Al4EuPdSi2 in P4/mmm by r2SCAN meta-GGA => principal EFG component Vzz at the Eu site 4.49 ×10²¹ V/m², quadrupole asymmetry parameter for europium 0.00, modulus of the europium nuclear quadrupole coupling e²Qq/h 98.1 MHz, position of the highest-frequency peak in the europium NQR spectrum 29.4 MHz, principal EFG component Vzz at the Pd site 1.47 ×10²¹ V/m², quadrupole asymmetry parameter for palladium 0.00
ordered Hf0.5Zr0.5AsSe in Imm2 by r2SCAN meta-GGA => interband ε2 at 3 eV 12, interband ε2 at 5 eV 10
B4Ir2Rh3Sr2 in Fmmm by r2SCAN meta-GGA => interband ε2 at 3 eV 10, interband ε2 at 5 eV 7.4
Br8Mn2PuRb in P-3 by r²SCAN+U+rVV10 shifted to the HSE06 gap => no(589 nm) 1.78, refractive index n in the crystallographic c direction at λ = 589 nm 1.81
Na2S6SnY2 in C2/m by r2SCAN meta-GGA => principal EFG component Vzz at the Na site -0.48 ×10²¹ V/m², quadrupole asymmetry parameter for sodium 0.17, modulus of the sodium nuclear quadrupole coupling e²Qq/h 1.22 MHz, position of the highest-frequency peak in the sodium NQR spectrum 0.612 MHz, principal EFG component Vzz at the Y site 2.41 ×10²¹ V/m², quadrupole asymmetry parameter for yttrium 0.04
calcium ruthenium trioxide in Pnma, (010) facet, CaO-terminated, with O beneath by r2SCAN meta-GGA => electron work function 2.54 eV
RbAu(SeO4)2 in C2/m by r2SCAN meta-GGA => bandgap pressure coefficient αP 7.9 meV/GPa, calculated hydrostatic deformation potential of the gap (dE_g/dlnV) -0.16 eV, calculated V(∂Eg^dir/∂V) -0.20 eV, bulk modulus −V(∂P/∂V) 20.2 GPa
Bi2Rh7SnTe2 in C2/m by r2SCAN meta-GGA => principal EFG component Vzz at the Sn site -3.35 ×10²¹ V/m², quadrupole asymmetry parameter for tin 0.22, principal EFG component Vzz at the Bi site -33.6 ×10²¹ V/m², quadrupole asymmetry parameter for bismuth 0.30, modulus of the bismuth nuclear quadrupole coupling e²Qq/h 343 MHz, position of the highest-frequency peak in the bismuth NQR spectrum 56.8 MHz
RbAgPaSe3 in Cmcm by r²SCAN+rVV10 => Ag–Se nearest-neighbor distance 2.60 Å, Pa–Se nearest-neighbor distance 2.90 Å, Rb–Se nearest-neighbor distance 3.42 Å
CuAu-ordered Ga2SbAs in P-4m2 by r²SCAN and r²SCAN+rVV10 => highest polar longitudinal optical phonon frequency 260 1/cm
delafossite cuprous chromite by HSE06 hybrid DFT (remark: in its own antiferromagnetic order) => net spin moment 0.00 μB per atom
Pd2PtY5 in I4/mcm by r2SCAN meta-GGA => principal EFG component Vzz at the Pd site 11.8 ×10²¹ V/m², quadrupole asymmetry parameter for palladium 0.25, modulus of the palladium nuclear quadrupole coupling e²Qq/h 189 MHz, position of the highest-frequency peak in the palladium NQR spectrum 55.9 MHz
ordered Ti2Ga0.5Al0.5O in P-6m2 by r2SCAN meta-GGA => Ti 3d PDOS at EF (states/eV/Ti atom) 1.08, Ga 4s PDOS at EF (states/eV/Ga atom) 0.007, Ga 4p PDOS at EF (states/eV/Ga atom) 0.091, Al 3p PDOS at EF (states/eV/Al atom) 0.083, O 2p PDOS at EF (states/eV/O atom) 0.16
BrClLuS2Sc in Pmm2 by SevenNet-l3i5+D3(BJ) (machine-learned potential) => lowest ω_opt(Γ) (< 0 if imaginary) 55.95 1/cm
beta-chromium arsenate, (010) facet, terminated by a half layer of Cr, with O beneath by r²SCAN+U => atom-projected moment m of the Cr atoms closest to the surface 2.34 μ_B
CoIn5Sr in P4/mmm by r2SCAN meta-GGA => net spin moment 0.00 μB per atom
Fe4ScTi in F-43m, (110) facet, terminated by 2 Fe, with ScTiFe2 beneath by r2SCAN meta-GGA => electron work function 3.83 eV
ordered Ta0.5Nb0.5Mo in P4/mmm by r2SCAN meta-GGA => single-crystal elastic constant C11 400 GPa, single-crystal elastic constant C12 152 GPa, single-crystal elastic constant C13 152 GPa, single-crystal elastic constant C33 398 GPa, single-crystal elastic constant C44 58.2 GPa, single-crystal elastic constant C66 60.8 GPa
BaGeSi3O9 in P-6c2 by r2SCAN meta-GGA => frequency of the most intense IR-active phonon 979 1/cm, intensity of the strongest infrared line 2648 km/mol, summed IR intensity ΣI_IR 10587 km/mol, highest polar longitudinal optical phonon frequency 1118 1/cm
B2O5Ra2 in P-1 by r2SCAN meta-GGA => calculated electronic band gap 4.01 eV
β-Ga2O3 (100) with a MgLa overlayer by r2SCAN meta-GGA => interfacial energy per unit area (γ_int) -4.99 J/m²
orthorhombic silicon diselenide by revTPSS (remark: it relaxed far from the starting structure) => atomic volume 45.8 Å³/atom; vs experimental value: volume = 28.28 Å³/atom (diffraction)
indium monotelluride, nanosheet, using the InSe cell parameters by DFT (PBEsol) => ionisation energy 4.79 eV
GeAs2O4 in P21/c, Ga on Ge's site by HSE06 hybrid DFT => (+/0) CTL above the VBM 1.78 eV, (+/0) CTL below the CBM 2.20 eV, (0/−) CTL above the VBM 1.80 eV, (0/−) CTL below the CBM 2.18 eV